Simulation summary

Crystal  Space group  experiment  Method  Remark  Result
monoclinic Ba₂Zn(PO₄)₂  C2/m  -  DFT-r2SCAN  -  formation enthalpy -2.79 eV/atom
hexagonal TlAgTe  P6̄m2  TlAgTe (Pnma): volume 27.63 Å³/atom (diffraction)  PET-MAD-S 1.6 (machine-learned potential)  -  average volume per atom 31.3 Å³ per atom
tetragonal Ti₃Ni₂Zn  P4/mmm  -  DFT-r2SCAN  -  C11 192 GPa; C12 131 GPa; C13 121 GPa; C33 167 GPa; C44 74.3 GPa; C66 69.5 GPa
BaCaZnSb2  Cmc21  -  r²SCAN+rVV10 and r²SCAN  -  largest thickness-shear coupling k² 7.0 %; largest effective e31 of a substrate-clamped film 0.75 C/m2; energy harvesting figure of merit in the optimum orientation 3.2 GPa
tetragonal Mg₂HgCdS₄  I4̄2m  -  DFT-r2SCAN  -  electron density-of-states effective mass 0.22 m₀; effective conduction band density of states (300 K) 2.6e+18 cm^-3; energy distance from the lowest conduction band to the next 2.11 eV; hole effective mass 1.1 m₀; valence-band density-of-states effective mass 2.0 m₀; effective DOS Nv (T = 300 K) 7.3e+19 cm^-3
Ti2VSi6  C222  -  DFT-r2SCAN  -  unscreened plasma frequency 4.2 eV; ⟨v_F²⟩^(1/2) 0.54 ×10⁶ m/s; ħω_ln 32 meV; Allen–Dynes root-mean-square phonon frequency ω2 35 meV; product λ⟨ω²⟩ of electron-phonon coupling strength and mean-square phonon energy 310 meV²; median phonon energy weighted by α²F(ω)/ω 33 meV
rhombohedral KNdS₂(101̄4) surface  R3̄m  -  r²SCAN+rVV10  4f levels left out  surface ionization potential (IP) 4.95 eV
tetragonal Sc₅MgCo₄  P4/mmm  -  DFT-r2SCAN  -  net spin moment 0.14 μB per atom